{"compound": "Ag2O3", "space_group": "Fdd2", "method": "DD-r2SCANH", "calculated widest gap near the Fermi level [eV]": 1.395, "calculated gap between filled and empty levels [eV]": 1.395}
{"compound": "Bi2MoSbO8", "space_group": "Cmmm", "method": "r2SCAN+U", "gap slope with pressure [meV/GPa]": -17.0, "calculated gap slope with log volume [eV]": 2.61, "calculated least direct gap slope with log volume [eV]": 3.15, "log moment slope with log volume": 0.42, "hydrostatic bulk modulus [GPa]": 154}
{"compound": "Ba2Pd6PtSb", "space_group": "C2/m", "method": "r2SCAN", "elastic constant (C44) [GPa]": 26.8, "elastic constant (C55) [GPa]": 34.0, "elastic constant (C66) [GPa]": 37.8, "elastic constant (C15) [GPa]": -15.4, "elastic constant (C25) [GPa]": -19.1, "elastic constant (C35) [GPa]": -14.8}
{"compound": "LaP3O9·3H2O", "space_group": "P-6", "method": "r2SCAN", "highest polar longitudinal frequency [cm-1]": 3738}
{"compound": "Cr2SiO4", "space_group": "Fddd", "method": "r2SCAN+U", "isochoric specific heat at 298 K [J/(g K)]": 0.624}
{"compound": "CsYAuTe3", "space_group": "Cmcm", "method": "r2SCAN+rVV10", "field gradient Vzz (Cs) [×10²¹ V/m²]": 5.35, "field gradient's asymmetry (Cs)": 0.49, "quadrupole coupling size (Cs) [MHz]": 0.443, "highest NQR line (Cs) [MHz]": 0.093, "field gradient Vzz (Y) [×10²¹ V/m²]": -3.49, "field gradient's asymmetry (Y)": 0.81}
{"compound": "Bi12O17(CO3)", "space_group": "R3", "system": "(11-20) slab", "method": "r2SCAN", "surface energy [J/m2]": 0.5}
{"compound": "AuI", "space_group": "F-43m", "method": "PBEsol", "volume [Å³/atom]": 32, "experimental value": "AuI (P42/ncm): volume = 32.48 Å³/atom (diffraction)"}